- tetragonal Ta2ReTc (P4/mmm): r²SCAN ΔE_f -0.54 eV atom⁻¹
- hexagonal CaMg2 (P6_3/mmc): PBEsol with the coupling to phonons Sommerfeld coefficient 5.28 mJ/(mol K²)
- YHfO3F (P21/c): r²SCANh V/N 12.7 A^3/atom
- monoclinic CsInSiTe4 (P2), element: In: PET-OMAD, harmonic (on a structure that the potential relaxed and DFT didn't) lowest zone-center optical phonon frequency (MLIP, imaginary shown as negative) 38 cm^-1, highest zone-centre mode wavenumber from an ML force field neglecting LO/TO splitting 396 cm^-1, lowest cell-doubling zone-boundary phonon frequency (MLIP, imaginary modes shown as negative) 18 cm^-1, wavenumber of the largest imaginary mode from a machine-learned force field (written as negative, 0 if absent) 0 cm^-1, maximum phonon frequency (machine-learning potential) 398 cm^-1, average vibrational frequency calculated with a machine-learned force field 120 cm^-1
- tetragonal Li2In3 (P4/mmm): r²SCAN calculated density 5.67 g/cm³, signed distance to the hull of all other phases (positive above) 46 meV per atom, cohesive energy of the solid 2.35 eV atom⁻¹, density of states at the Fermi energy 0.31 per eV per atom
- CdZnCl4 (I-4): r²SCAN net spin moment 0.00 μ_B/atom
- tetragonal RuCoNiAl3 (P4mm), constrained to the RuIrNiAl3 lattice: PBEsol average DOS within approximately ±0.2 eV of the Fermi level 0.424 states/eV per atom
- half-Heusler TiPtGe (F-43m), under an applied pressure of 6 GPa: PBEsol cell length a 5.854 Å, calculated density 10.45 g/cm³, average nearest-neighbour interatomic distance 2.535 Å, shortest center-to-vertex distance in the Ge coordination polyhedron 2.535 Å, maximum first-shell Ge–neighbour separation r_max 2.535 Å, relative volume change -3.254 % [experimental value: TiPtGe (F-43m) at ambient pressure: a = 5.935 Å (powder, diffraction)]
- MnCl3 (Fddd): r²SCAN max. atomic moment 3.57 μ_B, μ_0M_s 0.00 T, energy gain of the FM state over the most stable alternative spin configuration -29 meV per magnetic atom
- KBi2Br7 (P-1): HSEsol calculated E_g 3.68 eV
- cubic LiGa3 (Pm-3m): PBEsol K_0 54 GPa
- tetragonal TbBi2O4Br (P4/mmm): PBE modulus of rigidity (G) 34 GPa, Young's modulus E 86 GPa
- trigonal LiScTe2 (P-3m1): G0W0 from r²SCAN (with r²SCAN's spin-orbit coupling added) calculated E_g^dir (G0W0+SOC) 2.12 eV, calculated G0W0+SOC direct–fundamental gap difference 0.78 eV
- orthorhombic Ni5In3 (Cmcm): r²SCAN V/N 14.3 A^3/atom
- orthorhombic Mg2Pd5Zn3 (Pmmm): r²SCAN electrical resistivity at 300 K 4.5 μΩ-cm
- trigonal MoSeTe (P-3m1), ultrathin sheet, 5 layers thick: PBE+D3(BJ) cleavage energy E_cl 0.60 J/m^2
- hexagonal MgBeC (P6_3/mmc): r²SCAN+rVV10 V/N 9.5 A^3/atom
- rhombohedral Mg2CdMoO6 (R3): r²SCAN calculated Kane energy E_P of the lowest direct interband transition 0.05 eV
- TlSb5S8 (Pc): r²SCAN+rVV10 ΔE_f -0.35 eV atom⁻¹
- hexagonal AlBN2 (P-6m2): GW (G0W0 from PBEsol) calculated E_g 4.40 eV
- 3-fold coordinated V_O with a neighboring Sr atom in HfO2 for Δμ(O) = −2 eV: HSE06 effective correlation energy U 0.938 eV, binding energy 1.79 eV
- TiTaAl2 (P4/mmm): PBEsol elastic tensor component C33 208.6 GPa, elastic tensor component C44 121.6 GPa, orientationally averaged unscreened plasma frequency 5.184 eV, ab-plane unscreened plasma frequency 5.096 eV, ω_p ∥ c 5.356 eV, directionally averaged resistivity–mean free path product 9.894 10⁻¹⁶ Ω m²
- trigonal NaCo2O4H (P-3m1): r²SCAN calculated density 5.08 g/cm³, signed distance to the hull of all other phases (positive above) 2 meV per atom, cohesive energy of the solid 4.44 eV atom⁻¹
- Zn2SO (P-4m2): PBEsol calculated density 4.887 g/cm³, average nearest-neighbour interatomic distance 2.092 Å, average distance between S and its 4 nearest neighbours 2.275 Å, average distance between O and its 4 nearest neighbours 2.030 Å
- monoclinic KLi3Se2 (C2/m): r²SCAN+rVV10 net spin moment 0.00 μ_B/atom
- trigonal Y3TlZn2 (P-3m1): optB88-vdW average DOS within approximately ±0.4 eV of the Fermi level 0.810 states/eV per atom, ΔE_mix vs. Pm-3m YTl and Pm-3m YZn 0.085 meV per atom
- BeIBr (P3m1): rev-vdW-DF2 net spin moment 0.00 μ_B/atom
- rhombohedral aluminium arsenite(0001) slab (R-3): r²SCAN+rVV10 surface semilocal IP 6.04 eV, surface EA (semi-local DFT) 1.82 eV
- rhombohedral Li2Er4H4S5 (R-3m): PBEsol (remark: 4f moments left out) net spin moment 0.00 μ_B/atom
- w-boron nitride (P6_3mc), (11-20) in-plane biaxial strain of -1.6%: PBEsol V/N 5.7 A^3/atom [experimental value: unstrained BN (F-43m): volume 5.91 Å³/atom (diffraction)]
- Ga2AlP2As (P3m1): PBEsol minimum optical phonon frequency ω_min at the Γ point (imaginary modes negative) 66.69 cm^-1
- orthorhombic SrBiO2I (Cmcm): HSE06 calculated E_g 3.82 eV